Computed values

When AmNa5O4 (Immm) is calculated with DFT-r2SCAN, the computed band gap is 0.0 eV.
We ran DFT-HSE06 on Ce2Pb2N2Se3 (R-3m) and found that its computed band gap is 1.1 eV.
When MnCdGe (P4/nmm) is calculated with DFT-r2SCAN, the computed band gap is 0.0 eV.
We ran optB86b-vdW on PbLi2GeS4 (I-42m) and found that its computed band gap is 2.2 eV. When it is measured, the band gap is 2.41 eV.
When KCo2P2 (I4/mmm) is calculated with DFT-HSE06, the computed band gap is 0.0 eV.
We ran r2SCAN+rVV10 on Hg2BrF (Cm) and found that its computed band gap is 2.0 eV.
When copper (Cu) (R-3m) is calculated with HSE12, the computed band gap is 0.0 eV. As measured, Cu (Fm-3m) has a band gap of 0 eV (a metal, no gap).
We ran DFT-r2SCAN on IrZnCaO5 (C2/c) and found that its computed band gap is 0.4 eV.
When IrCa2SrO6 (P2_1/c) is calculated with DFT-HSE06, the computed band gap is 2.2 eV.
We ran HSE06+D3(BJ) on ordered SnS1.2Te0.8 (P3m1) (-1.6% biaxial strain in the (0001) plane) and found that its computed band gap is 0.0 eV.
We ran HSE06+D3 on dimorphite (tetraarsenic trisulfide) and found that its computed band gap is 3.0 eV.
We ran DFT-HSE06 on ErSI (Pmmn) (remark: 4f levels left out) and found that its computed band gap is 3.5 eV.